When δ-Al3Ni2 is calculated with DFT-r2SCAN, the atomic volume is 13.5 A^3/atom.
When Fe2HfN3 (P-3m1) is calculated with DFT-r2SCAN, the atomic volume is 11.8 A^3/atom.
When GaBP2 (P-4m2) ((001) biaxial strain, ε = -0.5%) is calculated with PET-MAD-S 1.6 (machine-learned potential), the atomic volume is 15.5 A^3/atom.
When AlB2-type titanium diboride (P6/mmm) ((0001) biaxial strain, ε = +2%) is calculated with DFT-PBEsol, the atomic volume is 8.6 A^3/atom. Experiment gives unstrained TiB2 (P6/mmm) a volume of 8.59 Å³/atom (diffraction).
When rock-salt titanium nitride (Fm-3m) (at a pressure of 4.5 GPa) is calculated with MEAM (force field), the atomic volume is 9.4 A^3/atom. As measured, TiN (Fm-3m) at ambient pressure has a volume of 9.49 Å³/atom (diffraction).
When TiIr5PtSn (P4/mmm) is calculated with DFT-r2SCAN, the atomic volume is 15.0 A^3/atom.
We ran DFT-PBE on 2H-germanium and found that its atomic volume is 23.9 A^3/atom. Experiment gives Ge (Fd-3m) a volume of 22.64 Å³/atom (298 K, diffraction).
When SrZnSbH (P63mc) is calculated with DFT-HSE06, the atomic volume is 22.0 A^3/atom.